- SrHCl (PbFCl type, P4/nmm, Z = 2): unit-cell volume (measured) 117 Å³
- NdCu4Ag (AuBe5 type, F-43m, 24 atoms per cell, powder, X-ray diffraction): unit-cell volume (measured) 378.6 Å³
- Mn2Sn (B8, P63/mmc, Z = 2): unit-cell volume (measured) 91.13 Å³
- Ba6Ru2Na2V2O17 (12H, P63/mmc, 58 atoms per cell): unit-cell volume (measured) 878.2 Å³
- CsLi7P4O14 (P-1, Z = 2, 293 K, diffraction): unit-cell volume (measured) 626.2 Å³
- WS2O9 (P21/c, Z = 4, 153 K, diffraction): unit-cell volume (measured) 660.7 Å³
- PtO2 (hexagonal, P-3m1, 3 atoms per cell): unit-cell volume (measured) 34.42 Å³
- Cs3Ge4Au (Pmmn, Z = 2): unit-cell volume (measured) 571 Å³
- InN (P63mc, 4 atoms per cell): unit-cell volume (measured) 61.86 Å³
- MgHg2 (C11b, I4/mmm, 6 atoms per cell): unit-cell volume (measured) 128.8 Å³
- Mn2Ga5 (P4/mbm, 14 atoms per cell, 293 K, diffraction): unit-cell volume (measured) 212.6 Å³
- SrPt2 (Fd-3m, Z = 8, powder): unit-cell volume (measured) 470.4 Å³
- ZnAl2O4 (spinel, Fd-3m, 56 atoms per cell): unit-cell volume (measured) 523.6 Å³
- C7H7MgNO6 (C2/c, 88 atoms per cell, 100 K, diffraction): unit-cell volume (measured) 836.7 Å³
- ErCo2B2 (I4/mmm, Z = 2, 298 K): unit-cell volume (measured) 115.1 Å³
- GdAl3Pd2 (P6/mmm, Z = 1, diffraction): unit-cell volume (measured) 105.6 Å³
- HgS (P3121, 6 atoms per cell): unit-cell volume (measured) 141.3 Å³
- Mg3Hg (R32, hexagonal axes, Z = 18, diffraction): unit-cell volume (measured) 1561 Å³
- ThO2 (face-centred cubic, Fm-3m, Z = 4): unit-cell volume (measured) 175.2 Å³
- Ni3Sn (P63/mmc, Z = 2, diffraction): unit-cell volume (measured) 103.1 Å³
- TiCo2 (C15, Fd-3m, 24 atoms per cell): unit-cell volume (measured) 306.2 Å³
- Sn4Ir (I41/acd, Z = 8, diffraction): unit-cell volume (measured) 906.5 Å³
- Rb2ReBr6 (K2PtCl6 type, Fm-3m, Z = 4, X-ray powder diffraction): unit-cell volume (measured) 1154 Å³
- Mg2OsH6 (K2PtCl6 type, Fm-3m, 36 atoms per cell, powder, X-ray and neutron diffraction): unit-cell volume (measured) 298.5 Å³
- ZnFe2O4 (Fd-3m, 56 atoms per cell): unit-cell volume (measured) 601.2 Å³
- NiO (cubic, Fm-3m, Z = 4): unit-cell volume (measured) 74.09 Å³
- RbCl (NaCl type, Fm-3m, 8 atoms per cell, powder, 299 K, X-ray diffraction): unit-cell volume (measured) 286.4 Å³
- RhThAl (Fe2P type, P-62m, Z = 3): unit-cell volume (measured) 184.1 Å³
- DySe (NaCl type, Fm-3m, 8 atoms per cell, 298 K): unit-cell volume (measured) 184.2 Å³
- NdP5O14 (P21/c, 80 atoms per cell, 290 K, diffraction): unit-cell volume (measured) 1026 Å³
- Al3Ge2NiY3 (ordered Fe2P-type variant, P-62m, Z = 1): unit-cell volume (measured) 173.8 Å³
- AlAs (F-43m, Z = 4, 300 K): unit-cell volume (measured) 181.4 Å³